scheelite-type ThGeO4, T/K = 300 by r²SCAN → phonon frequency at 50% of cumulative κ_lat (grain size 100 nm) 77 1/cm, phonon frequency at 90% of cumulative κ_lat (grain size 100 nm) 313 1/cm
Ba2FeTiO6 (P3m1) by r2SCAN+U → V/N 13 A^3/atom
MgAt2 (P42/nmc) by optB86b-vdW → minimum optical phonon frequency ω_min at the Γ point (imaginary modes negative) 20.74 1/cm
monoclinic K2Sr2NpO6 (C2/m, monoclinic) by r2SCAN+U → mean Bader charge on potassium atoms 0.84 e, mean Bader charge on strontium atoms 1.58 e, mean Bader charge on neptunium atoms 2.74 e, mean Bader charge on oxygen atoms -1.26 e
triclinic Cu2Se3O6 (P-1, triclinic) by r2SCAN+rVV10 → second-order elastic constant C44 10.6 GPa, second-order elastic constant C55 16.0 GPa, second-order elastic constant C66 17.7 GPa, second-order elastic constant C14 -0.5 GPa, second-order elastic constant C15 -1.7 GPa, second-order elastic constant C16 -1.9 GPa
tetragonal LaFe2Ge2 (I4/mmm, tetragonal) by r2SCAN with spin–orbit coupling → spin magnetisation 0.70 T
triclinic LiWF6 (P-1, triclinic) by r2SCAN+U → n-type DOS effective mass 14 m0, effective DOS Nc (T = 300 K) 1.3e+21 per cm³, CB1–CB2 separation within the CBM spin channel 0.01 eV, absolute energy difference between the majority- and minority-spin conduction band edges 0.47 eV, hole effective mass 15 m0, density of states effective mass of holes 7.9 m0
monoclinic CoPtCrO6 (C2/c, monoclinic) by HSE06 → calculated spin-resolved band gap (one channel) 4.20 eV
hexagonal K6Na3GaSb4 (P6_3/mmc, hexagonal), Ga_Na, under the most favorable growth conditions for the defect by r2SCAN+rVV10 with HSE06 band edges (remark: further charges may be stable) → ΔHf (EF = E_VBM + Eg/2) 0.91 eV
hexagonal ZrFe3Ge2 (P6_3/mmc, hexagonal), (10-14)-oriented surface by r²SCAN → electron work function 4.3 eV
orthorhombic Cs5NbO4F2 (Amm2, orthorhombic) by r2SCAN+rVV10 → avg. Bader vol. (Cs) 35.3 Å³, avg. Bader vol. (Nb) 12.4 Å³, avg. Bader vol. (O) 19.7 Å³, avg. Bader vol. (F) 17.7 Å³
Fd-3m ScNi2(111) on P42/mnm TaO2(100) by r2SCAN+rVV10 → W_sep 2.78 J/m^2, shortest distance across the interface 2.02 Å, contact potential difference Φ(film) − Φ(substrate) -0.78 eV
orthorhombic Ba4PdTaO8 (Cmmm, orthorhombic) by r²SCAN → avg. Bader vol. (Ba) 23.5 Å³, avg. Bader vol. (Pd) 12.1 Å³, avg. Bader vol. (Ta) 8.8 Å³, avg. Bader vol. (O) 13.8 Å³
tetragonal MgRh14Cu (P4/mmm, tetragonal) by r²SCAN → magnetization M 0.0 Bohr magnetons per atom
Rb3Tl2AgBr6 (C2/m) by r2SCAN+rVV10 → avg. Bader vol. (Rb) 29.0 Å³, avg. Bader vol. (Tl) 33.0 Å³, avg. Bader vol. (Ag) 22.2 Å³, avg. Bader vol. (Br) 41.0 Å³
V3Rh2Ir (Cmmm) by r²SCAN → d ln M/d ln V 6.02, hydrostatic bulk modulus 233 GPa
monoclinic Pd2Zn3Al (C2/c, monoclinic) by r²SCAN → R(450 nm) 51 %, R(550 nm) 56 %, R(633 nm) 63 %, R(650 nm) 65 %
rhombohedral LiMgTiNbO6 (R3, rhombohedral) by r2SCANh → V/N 11 A^3/atom
La6SnP2Se3 (C2/m) by r2SCAN+rVV10 → interband imaginary permittivity ε″ at 3 eV 7.1, interband imaginary permittivity ε″ at 5 eV 7.4
monoclinic PtSbSe4 (C2/m, monoclinic) by r2SCAN+rVV10 → unscreened Drude plasma frequency ħω_p 2.22 eV, lowest principal unscreened plasma frequency 1.95 eV, lowest-energy plasmon 19.37 eV, interband transition threshold 0.33 eV, solar absorptivity of the opaque material 58 %, fraction of daylight transmitted by a 10-nm-thick film 27 %
orthorhombic Hf2Se3S (Pmn2_1, orthorhombic), T/K = 600 by r2SCAN+rVV10 → grain-interior phonon thermal conductivity parallel to a at 100 nm grain size 3.5 W m⁻¹ K⁻¹, lattice thermal conductivity along the b axis within a single 100 nm grain 3.0 W m⁻¹ K⁻¹, lattice thermal conductivity κL of an individual 100 nm crystallite along the c axis 0.48 W m⁻¹ K⁻¹
cubic Ru2MnGe (Fm-3m, cubic) by r²SCAN → unscreened Drude plasma frequency ħω_p 3.83 eV, solar absorptivity of the opaque material 47 %, fraction of daylight transmitted by a 10-nm-thick film 17 %, average imaginary part of the interband relative permittivity (800–2500 nm) 20
tetragonal Hf2CoRh (P4/mmm, tetragonal) by r²SCAN → N_5d(EF) of Hf in states/(eV·Hf atom) 0.63, N_3d(EF) of Co in states/(eV·Co atom) 0.18, N_4d(EF) of Rh in states/(eV·Rh atom) 0.39
orthorhombic Ba3Zn (Pnma, orthorhombic) by r²SCAN → Zn magnetic moment 0.13 μB
lacunar spinel GaNb4S8 by PBE → formation enthalpy -1.0 eV/atom
orthorhombic Ni14RhCu (Amm2, orthorhombic) by r²SCAN → formation enthalpy 0.0 eV/atom
GaPSe4 (I-4) by r2SCAN+rVV10 → gallium phonon band centre 173 1/cm, phosphorus phonon band centre 371 1/cm, selenium phonon band centre 141 1/cm
Cu4Au3Ge (P4/mmm) by r²SCAN → (ρλ)_max (worst transport axis) 11.5 ×10⁻¹⁶ Ω m²
orthorhombic SmIrIn2 (Cmcm, orthorhombic) by r²SCAN → SC gap with 4f magnetism ignored 0.096 meV, London magnetic penetration depth with 4f moments neglected 59 nm, superconducting coherence length without 4f magnetic moments 740 nm, renormalized Sommerfeld coefficient γ0(1 + λep) 8.0 mJ/(K² mol of formula units), density of states at the Fermi level for both spins 0.57 per eV per atom, unscreened plasma frequency 4.1 eV
Pnma Sr2Si(100) on Fm-3m YN(100) by r2SCAN+rVV10 → W_sep 0.64 J/m^2, shortest distance across the interface 2.65 Å, interface dipole (ID) -0.22 eV
orthorhombic Sr2Mn2O5 (Cmmm, orthorhombic) by r2SCAN+U → V/N 13 A^3/atom [observed: Sr2Mn2O5 (Pbam): volume 12.58 Å³/atom (diffraction)]
trigonal MgPd3Pt2 (P-3m1, trigonal) by r²SCAN → electronic DOS in a window of about ±0.2 eV centered on the Fermi energy 0.813 states/eV per atom